Simulation summary

Compound	Space group	Case	Theory	Result	measured
ordered AlP$_{0.5}$Sb$_{0.5}$	P$\bar{4}$m2	+2.4% axial strain in the [110] direction	PBE0	theoretical E$_{gap}$ 1.82 eV	-
IrTeCl	C2/m	-	hybrid DFT (HSE06)	theoretical minimum direct energy gap 1.79 eV	-
V$_{2}$SiO$_{5}$	Fddd	-	r2SCAN+U	cell volume per atom 11.2 Å³/atom	-
calcite-type aluminum orthoborate	-	-	PET-OMAD-S (machine-learned potential)	cell volume per atom 7.9 Å³/atom	volume = 7.91 Å³/atom (diffraction)
hcp hafnium	P6$_{3}$/mmc	+1% equibiaxial strain in (0001)	DFT (PBEsol)	resistivity ρ at 300 K 30.1 micro-ohm cm	unstrained Hf (P63/mmc): resistivity = 30.6 μΩ cm (295 K)
AlB$_{3}$N$_{4}$	P$\bar{4}$m2	-1.5% equibiaxial strain in (100)	PBE0@PBE	theoretical minimum direct band gap 5.327 eV	-
PbRb$_{2}$As$_{2}$	Ibam	-	hybrid DFT (HSE06)	theoretical E$_{gap}$ 1.16 eV	-
Zn$_{2}$Ni$_{3}$CoP$_{2}$	Pm	-	DFT (r2SCAN)	cell volume per atom 12.1 Å³/atom	-
bcc beryllium	-	-	DFT (r2SCAN)	formation energy per atom 0.10 eV/atom	-
titanium dichloride	Fm$\bar{3}$m	-	DFT (PBEsol)	crystallographic density D$_{x}$ 3.445 g/cm^3; average nearest-neighbor distance 2.649 Å; cell length a 6.118 Å; mean Cl-site bond distance (CN = 10) 2.895 Å	TiCl2 (C6, P-3m1): density = 3.13 g/cm³
Ba2AcNb7O17	P2/m	-	DFT (r2SCAN)	cell volume per atom 13.7 Å³/atom	-
Sb$_{2}$IBrF$_{4}$	Pm	-	HSE06 with spin-orbit coupling	HSE06 spin-splitting energy ΔE at the CBM 271 meV; energy gap E$_{g}$ from the HSE06 hybrid functional with spin–orbit interaction 3.76 eV; HSE06 VB-edge uniaxial spin fraction 87 %; valence-band-edge spin splitting calculated with HSE06 80 meV; α$_{R}$ (VBM, HSE06) 0.24 eV Å; direct–fundamental bandgap difference ΔE$_{g}$ in HSE06 with SOC 0.16 eV	-